DFT results

| crystal | space group | case | experiment | functional | remark | calculated VBM–CBM gap [eV] |
|---|---|---|---|---|---|---|
| Pd3Pt4 | Immm | (010) face, 9.8 Å thick film | - | hybrid DFT (HSE06) | - | 0.00 |
| ordered ScSb0.2As0.8 | I4/m | - | - | hybrid DFT (HSE06) | - | 0.00 |
| Cu2LuNaP2 | P-3m1 | - | - | DFT (r2SCAN) | - | 0.00 |
| CrB-type YSi | Cmcm | -1.6% uniaxial strain along [100] | unstrained YSi (Cmcm): band gap = 0 eV (metallic, no gap) | hybrid DFT (HSE06) | - | 0.00 |
| Sn5PbTe6 | C2/m | - | - | PBE0 | - | 0.97 |
| HfNi3Ga2 | P63/mmc | - | - | DFT (r2SCAN) | - | 0.00 |
| FeAc2LiO6 | Fm-3m | - | - | r2SCAN+U | - | 1.58 |
| double perovskite Cs2NaFeCl6 | Fm-3m | - | optical gap = 2.1 eV (roughly, at room temperature, by optical absorption and photoluminescence, on a single crystal) | r2SCAN+U+rVV10 | - | 2.33 |
| ordered Ge0.4375Si0.5625 | P1 | - | - | hybrid DFT (HSE06) | - | 1.06 |
| ZrDySb | I4/mmm | - | - | r2SCAN+rVV10 | 4f levels left out | 0.00 |
| AlCuNiPd | I-4m2 | - | - | TPSS | - | 0.00 |
| Cr2BiNaO8 | I-4m2 | - | - | hybrid DFT (HSE06) | - | 3.58 |
| MgSn3O4 | Amm2 | under +3% shear between [010] and [100] | - | hybrid DFT (HSE06) | - | 1.47 |
| Ga3FeSc4 | P4/mmm | - | - | DFT (r2SCAN) | - | 0.00 |
| Sn2BaS3 | P2_1/m | - | - | G0W0 with spin-orbit coupling | - | 2.17 |
| Ba8As5Cl | I-4 | - | - | r2SCAN+rVV10 | - | 1.34 |
| Al5BNP3As2 | Pm | -1% biaxial strain in the (100) plane | - | CAM-B3LYP | doubtful | 3.47 |
| CuScHf | P4/nmm | using the HfTiCu cell parameters | - | hybrid DFT (HSE06) | - | 0.00 |
| Sc2Si3O9 | P6_3/mcm | - | - | DFT (r2SCAN) | - | 4.38 |
| CaIr2SiSn | I4mm | - | - | vdW-DF-cx | - | 0.00 |
| AgMgCl3 | P-31m | - | - | r2SCAN+D4+SOC | - | 3.61 |
| Ga4Mn | Im-3m | under +4.5% shear between [110] and [001] | unstrained Ga4Mn (Im-3m): band gap = 0 eV (a metal, no gap) | HISS | not the ground state | 0.00 |
| CeYO2Te | I4mm | - | - | hybrid DFT (HSE06) | - | 2.21 |
| ScCdLiF6 | P-31c | - | - | hybrid DFT (HSE06) | - | 7.71 |
| IrP3O9 | P-1 | - | - | hybrid DFT (HSE06) | - | 4.29 |
| SrMg2Sb0.476As1.524 | P-3m1 | random alloy | - | hybrid DFT (HSE06) | - | 1.78 |
| ordered Cd0.5Mg0.5S0.5Se0.5 | R3m | +1.5% (0001) biaxial strain, out-of-plane dimension fixed | - | hybrid DFT (HSE06) | - | 2.14 |
| Ti3Ta2AlC2 | P3m1 | - | - | hybrid DFT (HSE06) | - | 0.00 |
| Cu2ScMg | Fm-3m | (111) biaxial strain, ε = -2% | - | DFT-PBEsol | - | 0.00 |
| AlYGeO5 | Pbam | under +1.12% shear between [100] and [001] | - | DFT (r2SCAN) | - | 4.75 |
| FeLaBa2O6 | Fm-3m | - | - | LC-ωPBE | not the ground state | 7.62 |
| CaNaAs | F-43m | - | - | hybrid DFT (HSE06) | - | 2.36 |